First-principles data

Mn7PtN2 (space group P4/mmm) / DFT-r2SCAN / d_NN(Mn–N): 1.97 angstrom / minimum Mn–Mn interatomic distance: 2.77 angstrom / d_NN(Mn–Pt): 2.77 angstrom
Ta₂AlC (space group R3m, no. 160) / DFT-PBEsol / Debye characteristic temperature from elastic data: 455.4 K [lab value: Ta2AlC (211 MAX phase, P63/mmc): Debye temperature 326 K (calorimetric)]
Ti3TaNb2W3Al3 (space group Cmm2) / DFT-HSE06 / calculated band gap: 0.00 eV
MgW₂Ir₃ (space group P4/mmm, no. 123) / DFT-r2SCAN / DOS at the Fermi level (SOC included): 0.52 per eV per atom / SOC-corrected cohesive energy: 6.34 eV/atom
VIrPt2 (space group P4/mmm) / DFT-r2SCAN / occupation n_3d per V atom: 3.8 / centre of gravity of the occupied V 3d states with respect to the Fermi energy: -2.45 eV / occupation n_5d per Ir atom: 8.0 / centre of gravity of the occupied Ir 5d states with respect to the Fermi energy: -3.42 eV / occupation n_5d per Pt atom: 8.9 / centre of gravity of the occupied Pt 5d states with respect to the Fermi energy: -4.32 eV
BaCa₂Si₆ (space group Immm, no. 71) / DFT-r2SCAN / perceptual lightness L*: 70 / a*: -1 / yellowness (b*): 2 / CIELAB chroma C*: 2
Sc2Ni2Ge3 (space group Cmcm), -1.5% biaxial strain in the (001) plane, other dimensions held / DFT-HSE06 / electronic density of states near the Fermi level (within about 0.4 eV): 0.326 states/eV per atom
Li2SiF6 (space group P321) / DFT-r2SCAN / average net Bader charge per Li atom: 0.93 e / average net Bader charge per Si atom: 3.42 e / average net Bader charge per F atom: -0.88 e
CdZnSe2 (space group I-42d), Eu on Cd's site / r²SCAN+rVV10 with HSE06 band edges / donor level (+/0) above E_v: 0.62 eV / donor level (+/0) below E_c: 1.28 eV
CuAu(101) on TiO2-ended SrTiO3(001) (cubic perovskite structure) / r²SCAN+rVV10 (remark: this method failed a lab check: a work of adhesion's change between two substrates) / interfacial work of separation: 1.10 J/m² / work of adhesion (capped at twice the metal surface energy): 1.10 J/m² / Young–Dupré contact angle: 103 deg
chromium aluminium carbide (Cr₂AlC) (space group R3m, no. 160) / DFT-HSE06 / elastic modulus C13: 116.6 GPa / elastic modulus C33: 396.0 GPa / elastic modulus C44: 165.6 GPa / Poisson's ratio (Voigt–Reuss–Hill average): 0.204 / polycrystalline longitudinal sound velocity: 8.810 km/s / isotropic aggregate V_S: 5.371 km/s [lab value: Cr2AlC (P63/mmc): Poisson's ratio 0.2, longitudinal speed of sound 7.215 km/s (polycrystal, ultrasonic speeds of sound), transverse speed of sound 4.45 km/s (polycrystal, ultrasonic speeds of sound)]
ZnInVF₆ (space group C2, no. 5) / r²SCAN+U / magnetization: 0.16 T
Li3Ni2F7 (space group Cmc21) / r²SCAN+U / CBM effective mass: 27.00 m_0
LaAgAu2 (space group Pmmn) / DFT-r2SCAN / real part of the dielectric function at 633 nm: -5.9 / dielectric loss factor ε″ at 633 nm wavelength: 17
SnTc₂O₈ (space group P3̄, no. 147) / vdW-DF3-opt2 / heat of formation: -1.48 eV/atom
UNiGe (space group Pnma) / DFT-r2SCAN / mean formation energy of a set of vacancies: 1.74 eV
CuNCO (space group P2₁/m, no. 11) / rev-vdW-DF2 / absorption edge at α = 10 μm⁻¹: 2.567 eV / spectral reflectance at 589 nm: 23.27 % / n at 589 nm: 2.858 / imaginary refractive index (589 nm): 0.126 / n at 193 nm: 0.918 / imaginary refractive index (193 nm): 1.057
InSb₃S₆ (space group P2₁/m, no. 11) / r²SCAN and r²SCAN+rVV10 / optical dielectric constant: 7.63 / ionic dielectric constant ε_ion: 17.6 / n: 2.76 / refractive index anisotropy (Δn): 0.566 / reflectance R (hν < E_g): 0.219 / electronic polarisability: 45.5 Å³ per formula unit
Be4AlSbTe4 (space group R3m) / r²SCAN+rVV10 / shear modulus G: 38 GPa / elastic modulus: 95 GPa
Sr3IrC3P2N (space group Pm) / CAM-B3LYP / average volume per atom: 22.3 Å³/atom
Ba₂MnNbS₆ (space group R3̄m, no. 166) / DFT-r2SCAN / D(E_F): 0.20 per eV per atom
CrHfNbO6 (space group P42nm) / r²SCAN+U and HSE06 / square of the largest thickness-shear coupling factor k: 0.3 % / highest e_31,f under substrate clamping: 0.31 C/m2 / largest energy harvesting figure of merit e_31,f²/ε: 0.33 GPa
SrGe2P2 (space group P42mc) / DFT-r2SCAN / d_NN(Ge–P): 2.31 angstrom / d_NN(Sr–P): 3.22 angstrom
Pnma SrZrO₃(101) covered by P6₃/mmc Be(0001), fit 2 / r²SCAN+rVV10 (remark: this method failed a lab check: work of separation) / interfacial work of separation: 1.34 J/m²
diruthenium trioxide (Ru₂O₃) (space group R3̄c, no. 167) / DFT (LDA) / electronic density of states near the Fermi level (within about 0.2 eV): 0.668 states/eV per atom
W₄Cr₃ (space group P6/mmm, no. 191) / DFT-r2SCAN / mean interband ε″ (800–2500 nm): 54
In3Sn (space group Pm-3m) / DFT-r2SCAN / heat of formation: 0.06 eV/atom
TlSr₂CoO₅ (space group Cmc2₁, no. 36) / r²SCAN+U / energy offset ΔE to the next same-spin valence band: 0.00 eV
(001) Ca₂LaSbO₆ surface (space group P2₁/c, no. 14), outermost layer O, subsurface Ca, from the bulk band edges / DFT-r2SCAN / surface electron affinity (EA): 0.62 eV
Cr₆C (space group P4/mmm, no. 123) / DFT-r2SCAN / density ρ: 6.55 g cm⁻³ / E_compound − E_competing phases: 88 meV per atom / E_coh per atom: 3.99 eV/atom / total DOS at the Fermi energy: 0.20 per eV per atom
Rh5Ge2Si (space group Pbam) / DFT-r2SCAN / R(450 nm): 52 % / R(550 nm): 57 % / R(633 nm): 58 % / R(650 nm): 58 %
CuInSn (space group F-43m), (110) surface, 13.4 Å film / DFT-r2SCAN / vacuum work function: 4.33 eV